Within r²SCAN+rVV10, the sodium thallium zinc chloride NaTlZnCl4 [P2_1/m] is found to have a volume of 26 Å³ per atom.
Hole-type charge carriers in gamma-selenium dioxide was studied in r²SCAN with spin–orbit coupling, where its highest power factor over relaxation time (300 K) equals 8.1 ×10¹⁰ W/(m K² s), its highest power factor over relaxation time (600 K) equals 15 ×10¹⁰ W/(m K² s) and its highest power factor over relaxation time (900 K) equals 19 ×10¹⁰ W/(m K² s).
Within r2SCAN, the chromium hafnium nitride CrHf3N5 [P-6m2] is found to have a largest atomic moment of 2.12 μB, a magnetisation of 0.00 T and a lead of parallel spins over the best other order of -58 meV per magnetic atom.
the Zr-Co-In compound Zr9Co7In14 [Fm-3m] was studied in r2SCAN, where its highest mode slope equals 2.1 cm-1/GPa, its highest mode Gruneisen parameter equals 0.97, its least Gruneisen parameter of modes from 50 cm-1 equals 0.97 and its bulk modulus equals 106 GPa.
Within vdW-DF, 1T-NbSe2 [P-3m1] is found to have a density of states within about 0.4 eV of the Fermi level of 0.556 states/eV per atom.
As measured, Tl2Mo9S11 (R-3) has a volume of 20.09 Å³/atom (diffraction). Within r2SCAN, the thallium molybdenum sulfide Tl2Mo9S11 [R-3] is found to have a volume of 21 Å³ per atom.
Within a calculation of effective masses (r²SCAN on HSE06's structure, without spin-orbit coupling), Ag2ZnSiO4 [Pc] is found to have a distance from the electrons' edge to the other spin's of 0.00 eV, an electrons' distance to the next band at their edge of 3.45 eV, a holes' least distance to the next band, among the states near their edge of 0.00 eV, a hole mass in the lightest direction of 2.78 mₑ, a hole mass in the heaviest direction of 12.28 mₑ and a distance from the holes' edge to the other spin's of 0.00 eV.
Within r2SCAN, Mg3Ir4Al7 [C2/m] is found to have a volume of 17 Å³ per atom.
Within r²SCAN+rVV10 with HSE06 band edges, Fm-3m PbS(100) on F-43m GaAs(110) is found to have a valence offset (film less substrate) of 0.0140 eV.
Within HSE06 with spin–orbit coupling, holes in Y3GaO6 [Cmc21] is found to have a highest power factor over relaxation time (300 K) of 12 ×10¹⁰ W/(m K² s), a highest power factor over relaxation time (600 K) of 18 ×10¹⁰ W/(m K² s) and a highest power factor over relaxation time (900 K) of 23 ×10¹⁰ W/(m K² s).
Within r2SCAN, the Ba-Pd-Pt-Au compound Ba2PdPtAu6 [C2/m] is found to have a permittivity at 633 nm (ε1) of 3.3 and a permittivity at 633 nm (ε2) of 18.
the magnesium molybdenum nitride Mg3MoN3 [Cmcm] (at 300 K) was studied in r2SCAN, where its lattice thermal conductivity within one 100 nm grain (a) equals 5.7 W/(m K), its lattice thermal conductivity within one 100 nm grain (b) equals 4.9 W/(m K) and its lattice thermal conductivity within one 100 nm grain (c) equals 6.0 W/(m K).
In the lab, CrN (Fm-3m) shows a Young's modulus of 400 GPa (298 K) and a Poisson's ratio of 0.22 (film). In the lab, CrN (Pnma) shows a bulk modulus of 243 GPa (zero-pressure modulus from compression). In the lab, CrN (fcc, Fm-3m) shows a density of 6.12 g/cm³. Within r2SCAN, chromium nitride (CrN) [P6_3/mmc] is found to have a shear modulus of 182 GPa, a Young's modulus of 441 GPa, a Poisson ratio of 0.21, a density of 6.24 g/cm³, a hydrostatic bulk modulus of 251 GPa and a universal anisotropy index of 0.23.
Within r²SCAN+rVV10, Ti3Al (10-10) [P6_3/mmc] on top of BAs (110) [F-43m] (remark: this method failed a lab check: work of separation) is found to have a work of separation of 3.26 J/m².
In the lab, Li (Im-3m) shows a C44 of 8.78 GPa (bcc, single crystal, 298 K). Within optB88-vdW, lithium (Li) [Im-3m] (remark: from a calculation that gave no moduli) is found to have an elastic constant C44 of 11.1 GPa and an elastic constant C66 of 11.1 GPa.
Within r2SCAN, the hafnium nickel phosphide Hf2NiP [P2_1/m] is found to have a volume of 16 Å³ per atom.
Zn on Si's site in zinc-blende GeSi [F-43m] (in the growth that favours it most) was studied in r²SCAN with HSE06 band edges (remark: further charges may be stable), where its formation energy with Fermi level in mid gap equals 1.18 eV.
Within r2SCAN, amorphous H15N16Si69 (2.211 g/cc) (remark: a learned potential made the glass) is found to have a static dielectric constant of 13.609.
Within r²SCAN+U, the strontium cobalt osmium oxide Sr2CoOsO6 [P-1] is found to have a volume of 12 Å³ per atom.
bismuth titanate (Bi4Ti3O12) [Cc] (at 300 K) was studied in r2SCAN, where its frequency below which heat is carried (50%) equals 103 cm-1 and its frequency below which heat is carried (90%) equals 461 cm-1.
scheelite-type RbRuO4 was studied in r²SCAN shifted to the HSE06 gap, where its calculated onset above band gap equals 0.14 eV, its onset of direct absorption at 10 per μm equals 1.77 eV, its direct absorption at 589 nm equals 1.7 per μm and its efficiency of an ideal solar cell 0.5 μm thick by direct absorption equals 8.4 %.
A disordered solid solution of ZrxY1−xN (x = 0.5) [Fm-3m] was studied in r2SCAN, where its mixing energy equals -0.1 meV/atom, its interaction parameter equals -0.001 eV per shared site, its net spin moment equals 0.00 μB/atom, its density equals 6.55 g/cm³ and its volume above Vegard's law equals -1.0 %.
yttrium tritelluride (YTe3) [Cmcm] was studied in PBEsol with spin–orbit coupling, where its resistivity at 300 K (a) equals 12 μΩ cm, its resistivity at 300 K (b) equals 2000 μΩ cm and its resistivity at 300 K (c) equals 12 μΩ cm.
Within derived from DFT (r²SCAN), the potassium copper zirconium selenide KCuZrSe3 [Cmcm] is found to have a band gap of the r2SCAN run from which G0W0 starts of 0.53 eV.
Within r²SCAN+rVV10, the (001) surface of CaB2O(OH)6·2H2O [P-1] (ending in H over OH) is found to have a filled surface states above valence top of 0.11 eV, an empty surface states below conduction bottom of 0.49 eV and a tensile surface stress averaged over directions of 0.3 N/m.
Within r²SCAN+rVV10, the calcium hafnium selenide CaHf4Se8 [R-3m] is found to have a unscreened plasma energy of free electrons of 3.18 eV, a least unscreened plasma energy over polarisations of 1.38 eV, a lowest plasmon of 1.34 eV, a width of clear window above plasmon of 0.66 eV, a sunlight absorbed by an opaque piece of 65 % and a daylight through a 10 nm film of 53 %.
Within r2SCAN, Co2ZrGe [P63/mmc] is found to have a volume of 14 Å³ per atom.
the europium nickel phosphide Eu2Ni12P7 [P-6] was studied in r2SCAN, where its states at the Fermi level equals 0.74 per eV per atom.
Within vdW-DF-cx, the Ni-Au-Cu compound NiAu4Cu2 [I4/mmm] (remark: doubtful: it includes the strain energy of another functional's geometry) is found to have an energy of formation of 0.0 eV per atom.
Within r2SCAN, the rhodium aluminum germanide RhAl4Ge [I4_1/amd] is found to have a bulk modulus of 105 GPa.
Within r²SCAN shifted to the HSE06 gap, the lead aluminum fluoride PbAlF5 [I4/m] is found to have an onset of direct absorption at 1 per μm of 7.04 eV, a calculated onset above band gap of 0.22 eV, an onset of direct absorption at 10 per μm of 7.25 eV, a direct absorption at 589 nm of 0.00 per μm and an efficiency of an ideal solar cell 0.5 μm thick by direct absorption of 0.0 %.
Within r2SCAN, Zr2Ru3Bi2 [R3m] is found to have an electrons per atom (filled shells, Zr 4d) of 3.0, a band centre from the valence band top (filled shells, Zr 4d) of -2.71 eV, an electrons per atom (filled shells, Ru 4d) of 7.5, a band centre from the valence band top (filled shells, Ru 4d) of -2.47 eV, an electrons per atom (filled shells, Bi 6s) of 1.6 and a band centre from the valence band top (filled shells, Bi 6s) of -12.20 eV.